Calculated properties

At the r²SCAN+U level, CsNpSbO6 in Imma, orthorhombic shows a volume of 17.0 Å³ per atom. According to DFT (r2SCAN), Li4ZnN2 in R-3m, rhombohedral has a volume of 10.2 Å³ per atom. At the r²SCAN-L level, Fr3CsPt2H4 in Amm2, orthorhombic shows a volume of 27.4 Å³ per atom. At the r²SCAN+rVV10 level, Ba2MgZnSb4 in I-4m2 shows a volume of 30.8 Å³ per atom. At the MACE-MPA-0 (machine-learned potential) level, Pt2AgNiSi4 in Pm (+1.5% biaxial strain in the (001) plane) shows a volume of 15.0 Å³ per atom. According to DFT (r2SCAN), Pd6PtAu in C2/m has a volume of 15.3 Å³ per atom. According to r²SCAN+rVV10, SrPtSb2 in Cmcm has a volume of 26.6 Å³ per atom. According to DFT (r2SCAN), GeSi8C in R3m, rhombohedral (uniaxial strain ∥ [11-20]: -1.5%) has a volume of 18.2 Å³ per atom. According to BEEF-vdW, Mg2Pd in I4/mmm, tetragonal has a volume of 18.4 Å³ per atom. At the DFT (r2SCAN) level, Tb4FeGa6Ge6 in Im-3m, cubic shows a volume of 18.7 Å³ per atom. According to MACE-MPA-0 (machine-learned potential), Ag3InP2O8 in C2/m, monoclinic (+1.5% (001) biaxial strain) has a volume of 13.6 Å³ per atom. According to r²SCAN+U, Ti2VO6 in P42/mnm, tetragonal has a volume of 10.2 Å³ per atom. At the DFT (r2SCAN) level, Mg3Cu8Ga in R3m, rhombohedral shows a volume of 13.7 Å³ per atom. According to mBEEF, LiCaZnF6 in P312, trigonal has a volume of 12.5 Å³ per atom. At the r²SCAN+rVV10 level, phenacite-type LiZnAsO4 shows a volume of 12.6 Å³ per atom. At the r²SCAN-L level, Zr2AlN3 in Immm, orthorhombic shows a volume of 11.0 Å³ per atom. At the DFT-PBEsol level, Ti5VC2 in Pm, monoclinic shows a volume of 13.7 Å³ per atom. According to MACE-MPA-0 (machine-learned potential), KTiF2Cl2 in P4/mmm has a volume of 21.7 Å³ per atom. At the DFT (r2SCAN) level, Ti4NbRh5 in P4/mmm, tetragonal shows a volume of 14.9 Å³ per atom. According to DFT-PBEsol, Ti3Ta in Cmcm, orthorhombic has a volume of 16.9 Å³ per atom. According to DFT-PBEsol, Sn2O3 in P21/c, monoclinic has a volume of 13.9 Å³ per atom. At the DFT (r2SCAN) level, ZnHfN2 in Pna21, orthorhombic shows a volume of 13.4 Å³ per atom. When BaTiS3 (P63/mmc) is measured, the volume is 22.92 Å³/atom (diffraction). According to PET-OMat-S (machine-learned potential), BaTiS3 in R-3c, rhombohedral has a volume of 22.7 Å³ per atom. At the MACE-MPA-0 (machine-learned potential) level, GaO in Immm, orthorhombic shows a volume of 13.5 Å³ per atom. As measured, unstrained BAs (F-43m) has a volume of 13.63 Å³/atom (diffraction). At the DFT (r2SCAN) level, wurtzite BAs in P63mc (-4.5% uniaxial strain along [0001]) shows a volume of 13.2 Å³ per atom. According to r²SCAN+U, Fe(SO4)2 in P1, triclinic has a volume of 13.3 Å³ per atom. In the lab, Cs2HgSe2 (Pbam) shows a volume of 39.83 Å³/atom (100 K, diffraction). At the DFT-PBEsol level, Cs2HgSe2 in I4/mmm, tetragonal shows a volume of 46.2 Å³ per atom. According to EAM (force field), Co2Pt3Ni in P-3m1, trigonal has a volume of 12.9 Å³ per atom. At the DFT (r2SCAN) level, Sc3AlO6 in P-3m1, trigonal shows a volume of 11.7 Å³ per atom. According to hybrid DFT (HSE06), Hf3Zn2CdGa6 in C2/m, monoclinic has a volume of 17.1 Å³ per atom. At the DFT-PBEsol level, Cs3RbLi2P2 in Pm, monoclinic (uniaxial strain ∥ [100]: -3%) shows a volume of 32.7 Å³ per atom. At the hybrid DFT (HSE06) level, Hg5Se4Te in R3m, rhombohedral shows a volume of 30.6 Å³ per atom.